Simulation summary

α-strontium bromide, at a temperature of 300 K | r²SCAN+rVV10 | frequency below which heat is carried (50%): 26 cm-1 | frequency below which heat is carried (90%): 115 cm-1
BaBiO3 (barium bismuthate) (P-1) | DFT-PBEsol | volume: 16.4 Å³/atom [measured: BaBiO3 (C2/m): volume = 16.42 Å³/atom (diffraction)]
K3AuO (potassium auride oxide) (Pm-3m) | r²SCAN+rVV10 | energy above hull: 31 meV/atom | cohesive energy: 2.69 eV/atom | density: 3.95 g/cm³ | formation energy with spin-orbit coupling: -0.779 eV/atom
palladium fluoride Pd2F5 (C2/c) | DFT-r2SCAN | cohesive energy: 3.20 eV/atom | density: 5.53 g/cm³
MnSn2 (manganese distannide) (P4/mmm) | PET-OMat-S (machine-learned potential) (remark: not the ground state) | shear modulus (Hill average): 14.86 GPa | Young's modulus (Hill average): 38.20 GPa | elastic constant C11: 69.48 GPa | elastic constant C12: 33.08 GPa | elastic constant C13: 13.75 GPa | elastic constant C33: 33.39 GPa
strontium aluminum antimonide Sr6AlSb2 (P-62m) | r²SCAN+rVV10 | quadrupole coupling size (Sb): 66.8 MHz | highest NQR line (Sb): 20.0 MHz
titanium molybdenum nitride Ti7MoN8 (Fm-3m) | DFT-r2SCAN | states at the Fermi level: 0.40 per eV per atom
GeSi4C5 (Imm2) | DFT-PBEsol (remark: doubtful) | hole mass (harmonic mean over directions): 0.537 m_e
francium cobalt oxide Fr2CoO3 (Cmcm) | r²SCAN+U shifted to the HSE06 gap | refractive index at long wavelengths: 1.96 | electronic permittivity: 3.83 | refractive index at 589 nm: 2.07 | birefringence at long wavelengths: 0.046 | birefringence at 589 nm: 0.044 | Abbe number: 9.2
Mg2HgZn2Se5 (I-4m2) | r²SCAN+rVV10 | nearest neighbours (Zn–Se): 2.46 Å | nearest neighbours (Mg–Se): 2.56 Å | nearest neighbours (Hg–Se): 2.65 Å
CaNH (R3m) | vdW-DF3-opt2 | formation energy: -0.89 eV/atom
L11 PtCu, ε_biax = -0.8% in the (10-10) plane | PET-OMAD-S (machine-learned potential) | energy relative to the unstrained cell: 1.837 meV/atom | mean in-plane stress, positive in tension: -2.794 GPa